alpha-yttrium dicarbide, [001] axis strained by -3%, remaining dimensions unchanged by DFT (r2SCAN) (remark: without LO-TO splitting) → top optical phonon 1743 cm⁻¹
Al1 Ru2 W1 in Fm-3m, cubic by DFT-LDA (remark: without LO-TO splitting) → top optical phonon 317 cm⁻¹
Ca1 Co1 H6 K1 in F-43m, cubic by DFT (r2SCAN) (remark: without LO-TO splitting) → top optical phonon 1822 cm⁻¹
half-Heusler titanium cobalt antimonide, pressurized to 8 GPa by AM05 (remark: doubtful: the differences between the cells may be largely numerical noise or rounding; without LO-TO splitting) → top optical phonon 302 cm⁻¹ [experiment: TiCoSb (half-Heusler, F-43m) at ambient pressure: highest zone-centre phonon = 264 cm⁻¹ (300 K, Raman spectroscopy)]
Ag1 Au1 Sn1 in I4/mmm, tetragonal by PET-OMAD-S (machine-learned potential) (remark: without LO-TO splitting) → top optical phonon 148 cm⁻¹
hcp cadmium metal in P63/mmc, hexagonal, pressurized to 1 GPa by PET-OMat-S (machine-learned potential) (remark: without LO-TO splitting) → top optical phonon 114 cm⁻¹
zincblende boron phosphide, -1.2% biaxial strain parallel to (001) by DFT (PBEsol) (remark: without LO-TO splitting) → top optical phonon 827 cm⁻¹ [experiment: unstrained BP (zinc blende, F-43m): highest zone-centre phonon = 794 cm⁻¹ (300 K, Raman scattering)]
cubic zinc sulphide, +2% biaxial strain parallel to (001) by DFT (PBEsol) (remark: without LO-TO splitting) → top optical phonon 274 cm⁻¹ [experiment: unstrained ZnS (F-43m): highest zone-centre phonon = 277 cm⁻¹ (Raman scattering at room temperature)]
rutile germania, (001) plane strained biaxially by +2.4%, remaining dimensions unchanged by MACE-MPA-0 (machine-learned potential) (remark: without LO-TO splitting) → top optical phonon 729 cm⁻¹ [experiment: unstrained GeO2 (rutile-type, P42/mnm): highest zone-centre phonon = 873 cm⁻¹ (300 K, micro-Raman spectroscopy)]
ScAlN2 in R-3m by PET-OMAD-S (machine-learned potential) (remark: without LO-TO splitting) → top optical phonon 675 cm⁻¹
molybdenum(VI) oxide in Ima2, orthorhombic by r2SCAN+rVV10 (remark: without LO-TO splitting) → top optical phonon 1028 cm⁻¹ [experiment: MoO3 (Pnma): highest zone-centre phonon = 996 cm⁻¹ (298 K, b_u Mo-O stretch, infrared)]
B2 AuZn, [111] axis strained by +1%, remaining dimensions unchanged by DFT (PBE) (remark: without LO-TO splitting) → top optical phonon 156 cm⁻¹
HfWN2 in P-6m2 by DFT (PBEsol) (remark: without LO-TO splitting) → top optical phonon 592 cm⁻¹
Ag1 Al2 Cu1 in Pmm2, orthorhombic by MACE-MPA-0 (machine-learned potential) (remark: without LO-TO splitting) → top optical phonon 309 cm⁻¹
rocksalt barium sulphide in Fm-3m, cubic, -1.5% biaxial strain parallel to (111) by DFT (PBEsol) (remark: without LO-TO splitting) → top optical phonon 154 cm⁻¹ [experiment: unstrained BaS (Fm-3m): highest zone-centre phonon = 150 cm⁻¹ (infrared reflection TO mode)]
parascandolaite (potassium magnesium trifluoride) by PET-OMAD-S (machine-learned potential) (remark: without LO-TO splitting) → top optical phonon 469 cm⁻¹ [experiment: highest zone-centre phonon = 456.7 cm⁻¹ (single crystal, infrared reflectivity at room temperature)]